First-principles data

compound; symmetry; case; theory; result; experiment
intermetallic Y3Os; Pnma; -; a learned potential, quasi-harmonic to first order, at constant pressure, on a structure that the potential relaxed and DFT didn't; molar heat capacity C_p at 300 K using a machine-learning force field 97.6 J/(mol K); -
intermetallic Zr6RuPb2; P-62m; element: Ru; a learned potential, harmonic, on a structure that the potential relaxed and DFT didn't; "ω_upper/ω_lower of the lowest phonon gap (MLIP, 1 if none) 1; ZPE (MLIP) 24.0 meV atom⁻¹; harmonic lattice entropy at 298 K from ML force field phonons 351.9 J/(mol K); centroid of the Ru partial VDOS from a machine-learned force field (MLFF) 123 cm⁻¹; 1D u_rms (Ru, 298 K, ML potential) 0.094 angstrom"; -
tetragonal BaO2; I4/mmm; -; PET-OMAD-S (machine-learned potential); entropy at 298.15 K 90.66 J/(mol K); standard entropy 93.1 J/(mol K) (298 K)
monoclinic zirconia (ZrO2); -; under an applied pressure of 3 GPa; PET-OMAD-S (machine-learned potential); "lowest optical phonon frequency at Γ (imaginary shown as negative) 150.4 cm⁻¹; α_V/3 (300 K) 5.701 ppm/K; Gruneisen gamma at 300 K 0.948; heat capacity at constant pressure (300 K) 56.67 J/(mol K); entropy at 298.15 K 49.68 J/(mol K)"; "ZrO2 (baddeleyite, P21/c): linear thermal expansion coefficient 8.4 10⁻⁶/K (mean coefficient on heating, labelled alpha-1000; bulk linear, not along one axis); ZrO2 (baddeleyite, P21/c) at ambient pressure: standard entropy 12.12 cal/(mol K) (298.15 K); ZrO2 (monoclinic, P21/c) at ambient pressure: heat capacity 13.43 cal/(mol K) (298 K)"
AlB2 (aluminum diboride); P6/mmm; -; GGA-PBEsol; "α_V/3 (300 K) 9.193 ppm/K; Gruneisen gamma at 300 K 1.625; heat capacity at constant pressure (300 K) 48.66 J/(mol K); entropy at 298.15 K 35.73 J/(mol K)"; heat capacity 43.64 J/(mol K) (AlB2 type), standard entropy 34.73 J/(mol K) (298.15 K)
Cd2ZnSe3 (cadmium zinc selenide); I-4m2; -; PET-OMAD-S (machine-learned potential); "lowest optical phonon frequency at Γ (imaginary shown as negative) 41.49 cm⁻¹; α_V/3 (300 K) 6.036 ppm/K; Gruneisen gamma at 300 K 0.646; heat capacity at constant pressure (300 K) 144.24 J/(mol K); entropy at 298.15 K 245.52 J/(mol K)"; -
KYS2 (potassium yttrium sulfide); R-3m; -; PET-OMAD-S (machine-learned potential); "lowest optical phonon frequency at Γ (imaginary shown as negative) 102.5 cm⁻¹; α_V/3 (300 K) 16.48 ppm/K; basal-plane linear expansion coefficient α_⊥ at 300 K 14.92 ppm/K; CTE ∥ c at 300 K 19.59 ppm/K; Gruneisen gamma at 300 K 1.404; heat capacity at constant pressure (300 K) 95.52 J/(mol K)"; -
VSrHO2; P4/mmm; -; harmonic phonons (r²SCAN, with PBE+U's Born charges); "upper-to-lower edge frequency ratio of the lowest phonon band gap (r2SCAN, 1 if no gap) 1.69; highest phonon frequency calculated with r2SCAN 1810 cm⁻¹; minimum optical phonon frequency at q = 0 (r2SCAN, imaginary given as negative) 166 cm⁻¹; C_V(298 K) from r2SCAN harmonic phonons 88.0 J/(mol K)"; -
rock-salt lead sulfide (PbS); -; -; PET-OMAD-S (machine-learned potential); "α_V/3 (300 K) 21.94 ppm/K; Gruneisen gamma at 300 K 2.242; heat capacity at constant pressure (300 K) 50.58 J/(mol K); entropy at 298.15 K 92.02 J/(mol K)"; linear thermal expansion coefficient 20.3 10⁻⁶/K (cubic), Grüneisen parameter 1.94 (298 K, from measured expansion, compressibility, heat capacity), heat capacity 49.5 J/(mol K) (298.15 K, evaluated compilation), standard entropy 91.2 J/(mol K) (298.15 K, evaluated compilation)
α′-InAg3; Pm-3m; -; PET-OMAD-S (machine-learned potential); "lowest optical phonon frequency at Γ (imaginary shown as negative) 89.86 cm⁻¹; α_V/3 (300 K) 15.85 ppm/K; Gruneisen gamma at 300 K 1.954; heat capacity at constant pressure (300 K) 100.48 J/(mol K); entropy at 298.15 K 182.20 J/(mol K)"; InAg3 (alloy, P63/mmc): linear thermal expansion coefficient 18.63 10⁻⁶/K (343 to 523 K, thermomechanical analysis)
K2PtTe2 (potassium platinum telluride); Immm; temperature: 600; PET-OMat, anharmonic (SCPH), on a structure that the potential relaxed and DFT didn't; "MLP-based SCPH phonon entropy S_ph at 600 K 321.5 J/(mol K); SCPH stabilisation temperature with a machine-learned force field 0.0 K"; -
AuCu3-type In3Sc; Pm-3m; -; GGA-PBEsol; "lowest optical phonon frequency at Γ (imaginary shown as negative) 90.37 cm⁻¹; α_V/3 (300 K) 19.00 ppm/K; Gruneisen gamma at 300 K 2.030; heat capacity at constant pressure (300 K) 101.68 J/(mol K); entropy at 298.15 K 169.84 J/(mol K)"; -
antiperovskite SnSr3O; -; -; PET-OMAD-S (machine-learned potential); "α_V/3 (300 K) 17.90 ppm/K; Gruneisen gamma at 300 K 1.675; heat capacity at constant pressure (300 K) 122.05 J/(mol K); entropy at 298.15 K 197.35 J/(mol K)"; -
Ba8PbGe3; Pm; -; PET-OMAD, quasi-harmonic to first order, at constant pressure (on a structure that the potential relaxed and DFT didn't); molar heat capacity C_p at 300 K using a machine-learning force field 301 J/(mol K); -
AgTeS; P2_13; -; PET-MAD, harmonic (on a structure that the potential relaxed and DFT didn't); "ω_upper/ω_lower of the lowest phonon gap (MLIP, 1 if none) 1.18; ZPE (MLIP) 24.4 meV atom⁻¹; harmonic lattice entropy at 298 K from ML force field phonons 124.5 J/(mol K); harmonic phonon heat capacity at 298 K calculated with a machine-learned potential 71.7 J/(mol K)"; -
CuAgAl2S4 (copper silver aluminum sulfide); I-4; -; GGA-PBEsol; "average ε_∞ 6.547; α_V/3 (300 K) 5.761 ppm/K; Gruneisen gamma at 300 K 0.748; heat capacity at constant pressure (300 K) 175.04 J/(mol K); entropy at 298.15 K 231.20 J/(mol K); mean long-wavelength refractive index 2.559"; -
intermetallic Yb2Pd2In; P4/mbm; -; PBEsol, quasi-harmonic to first order, at constant pressure, with the electrons' part, if any; heat capacity at constant pressure at 300 K by PBEsol 130.0 J/(mol K); -
Cs2PtC2; P-3m1; -; PET-OMAD-S (machine-learned potential); entropy at 298.15 K 206.15 J/(mol K); -
intermetallic Cu3Be2Zn; P4/mmm; -; PET-MAD corrected by r²SCAN, by thermodynamic integration; "melting point 953 K; heat of fusion by a potential corrected by DFT 73.2 kJ/mol; ΔV/V on melting (DFT-corrected MLIP) 4.5 %"; -
anatase titanium dioxide (TiO2); -; -; PET-OMAD-S (machine-learned potential); "α_V/3 (300 K) 6.032 ppm/K; Gruneisen gamma at 300 K 1.189; heat capacity at constant pressure (300 K) 56.58 J/(mol K); entropy at 298.15 K 52.29 J/(mol K)"; "linear thermal expansion coefficient 10.2 10⁻⁶/K (anatase, polycrystal), heat capacity 55.3 J/(mol K) (anatase, 298.15 K), standard entropy 49.92 J/(mol K) (anatase, 298 K); TiO2 (phase not stated): Grüneisen parameter 1.72"
NaCu5S3 (sodium copper sulfide); P6_322; -; a learned potential, quasi-harmonic to first order, at constant pressure, on a structure that the potential relaxed and DFT didn't; molar heat capacity C_p at 300 K using a machine-learning force field 215.1 J/(mol K); -
epsilon-zirconium dihydride (ZrH2); I4/mmm; -; PET-OMAD-S (machine-learned potential); "lowest optical phonon frequency at Γ (imaginary shown as negative) 1064 cm⁻¹; α_V/3 (300 K) 11.16 ppm/K; Gruneisen gamma at 300 K 2.255; heat capacity at constant pressure (300 K) 30.84 J/(mol K); entropy at 298.15 K 35.16 J/(mol K)"; linear thermal expansion coefficient 9.3 10⁻⁶/K (polycrystal, 297 to 573 K, X-ray diffraction), heat capacity 31 J/(mol K) (single crystal, 298 K), standard entropy 35 J/(mol K) (single crystal, 298 K)
Cr (chromium); Im-3m; under an applied pressure of 2 GPa; PET-OMAD-S (machine-learned potential); "α_V/3 (300 K) 8.489 ppm/K; Gruneisen gamma at 300 K 1.956; heat capacity at constant pressure (300 K) 22.40 J/(mol K); entropy at 298.15 K 22.63 J/(mol K)"; "Cr (Im-3m) at ambient pressure: Grüneisen parameter 1.19, standard entropy 23.85 J/(mol K) (298 K); Cr (bcc, Im-3m) at ambient pressure: linear thermal expansion coefficient 6 10⁻⁶/K, heat capacity 23.3 J/(mol K) (298 K)"
SrMg5Sn3; P4/mmm; element: Sr; a learned potential, harmonic, on a structure that the potential relaxed and DFT didn't; "ω_upper/ω_lower of the lowest phonon gap (MLIP, 1 if none) 1; ZPE (MLIP) 26.0 meV atom⁻¹; harmonic lattice entropy at 298 K from ML force field phonons 351.9 J/(mol K); centroid of the Sr partial VDOS from a machine-learned force field (MLFF) 74 cm⁻¹; 1D u_rms (Sr, 298 K, ML potential) 0.138 angstrom"; -
antifluorite potassium telluride (K2Te); -; -; GGA-PBEsol; "α_V/3 (300 K) 27.68 ppm/K; Gruneisen gamma at 300 K 1.292; heat capacity at constant pressure (300 K) 75.96 J/(mol K); entropy at 298.15 K 144.60 J/(mol K)"; -
intermetallic PdBi; P6_3/mmc; -; r²SCAN, harmonic, at constant volume; C_V(298 K) from r2SCAN harmonic phonons 49.0 J/(mol K); -
Ga2AlP3 (gallium aluminum phosphide); P3m1; -; GGA-PBEsol; "lowest optical phonon frequency at Γ (imaginary shown as negative) 72.97 cm⁻¹; α_V/3 (300 K) 4.037 ppm/K; basal-plane linear expansion coefficient α_⊥ at 300 K 4.003 ppm/K; CTE ∥ c at 300 K 4.104 ppm/K; Gruneisen gamma at 300 K 0.588; heat capacity at constant pressure (300 K) 128.76 J/(mol K)"; -
VFe2Sb3O12; I4_1md; -; a learned potential, quasi-harmonic to first order, at constant pressure, on a structure that the potential relaxed and DFT didn't; molar heat capacity C_p at 300 K using a machine-learning force field 326 J/(mol K); -
sphalerite zinc telluride (ZnTe); -; -; GGA-PBEsol; "α_V/3 (300 K) 8.217 ppm/K; Gruneisen gamma at 300 K 0.875; heat capacity at constant pressure (300 K) 48.38 J/(mol K); entropy at 298.15 K 81.76 J/(mol K)"; linear thermal expansion coefficient 8.2 10⁻⁶/K (300 K), Grüneisen parameter 0.07 (zincblende, low-temperature limit, from thermal expansion), heat capacity 49.48 J/(mol K) (298 K, from fit to measured heat capacities, calorimetry), standard entropy 78.2 J/(mol K) (298 K)
Al2AsP; R-3m; -; PET-OMAD-S (machine-learned potential); "lowest optical phonon frequency at Γ (imaginary shown as negative) 117.8 cm⁻¹; α_V/3 (300 K) 12.39 ppm/K; basal-plane linear expansion coefficient α_⊥ at 300 K 30.53 ppm/K; CTE ∥ c at 300 K -23.89 ppm/K; Gruneisen gamma at 300 K 1.520; heat capacity at constant pressure (300 K) 93.76 J/(mol K)"; -
Zr2TiC3 (zirconium titanium carbide); I4/mmm; -; PET-OMAD-S (machine-learned potential); "lowest optical phonon frequency at Γ (imaginary shown as negative) 167.1 cm⁻¹; α_V/3 (300 K) 7.583 ppm/K; Gruneisen gamma at 300 K 1.900; heat capacity at constant pressure (300 K) 113.34 J/(mol K); entropy at 298.15 K 100.26 J/(mol K)"; -
rutile germanium dioxide (GeO2); -; under an applied pressure of 12 GPa; PET-OMAD-S (machine-learned potential); "lowest optical phonon frequency at Γ (imaginary shown as negative) 90.26 cm⁻¹; α_V/3 (300 K) 3.882 ppm/K; basal-plane linear expansion coefficient α_⊥ at 300 K 5.164 ppm/K; CTE ∥ c at 300 K 1.317 ppm/K; Gruneisen gamma at 300 K 1.052; heat capacity at constant pressure (300 K) 50.40 J/(mol K)"; "GeO2 (crII, P42/mnm) at ambient pressure: heat capacity 50.166 J/(mol K) (298.15 K); GeO2 (rutile, P42/mnm) at ambient pressure: linear thermal expansion coefficient 1.7 10⁻⁶/K (along c, 298 K), Grüneisen parameter 1.166 (293 K, thermal, from Hill average bulk modulus, ultrasonic pulse); GeO2 (tetragonal, P42/mnm) at ambient pressure: linear thermal expansion coefficient 4.51 10⁻⁶/K (300 K, directional average), linear thermal expansion coefficient 7.01 10⁻⁶/K (in the basal plane, 300 K)"